Simulation summary

formula	symmetry	system	functional	result	observed
monoclinic Bi3InSe6	P21/m	-	hybrid DFT (HSE06)	calculated bandgap energy 1.2 eV	Bi1.5In0.5Se3 (alloy, R-3m): band gap 0.6 eV (film, optical)
hexagonal perovskite Ba5Ta4O15	-	positive charge carriers (holes)	r2SCAN+SOC	thermopower at room temperature for a doping level of 1e+18 cm⁻³ 648 μV K⁻¹; thermopower at room temperature for a doping level of 1e+19 cm⁻³ 451 μV K⁻¹; thermopower at room temperature for a doping level of 1e+20 cm⁻³ 267 μV K⁻¹; thermopower at room temperature for a doping level of 1e+21 cm⁻³ 126 μV K⁻¹	-
rhombohedral KBaOF	R3m	-	hybrid DFT (HSE06)	calculated bandgap energy 4.7 eV	-
trigonal ScInW2O8	P-3m1	-	DFT (r2SCAN)	electron effective mass 1.22 m_e	-
hexagonal TiMoN2	P-6m2	-	DFT (r2SCAN)	volumetric mass density 7.35 g cm⁻³; cohesive energy (E_coh) 6.05 eV atom⁻¹; DOS at EF 0.441 per eV per atom	-
hexagonal FeNi	P63/mmc	-	DFT (r2SCAN)	enthalpy of formation 0.0 eV atom⁻¹	-
orthorhombic Ca2RhIrSn4	Amm2	-	DFT (r2SCAN)	intraband plasma frequency 3.98 eV; rms Fermi velocity ⟨v_F²⟩^(1/2) 6.29 ×10⁵ m/s; ρ0λ product 20.8 ×10⁻¹⁶ Ω m²; minimum plasma frequency 3.46 eV; largest intraband plasma frequency 4.68 eV; product of resistivity and electron mean free path along the most favourable axis 15.3 ×10⁻¹⁶ Ω m²	-
orthorhombic ordered LiI0.25Cl0.75	Pmn21	-	DFT (r2SCAN)	electron DOS effective mass 0.47 m_e; 300 K effective density of conduction-band states NC 8.1e+18 cm⁻³; energy of the next conduction band above the lowest one 1.22 eV; mh* 3.4 m_e; mdh* 4.7 m_e; valence-band effective DOS at room temperature 2.5e+20 cm⁻³	-